Tables give the first ionization energy of scandium as 6.56 eV.

The first ionization energy of titanium is 6.83 eV.

What is the first ionization energy of vanadium? It is 6.75 eV.

The element chromium has a first ionization energy of 6.77 eV.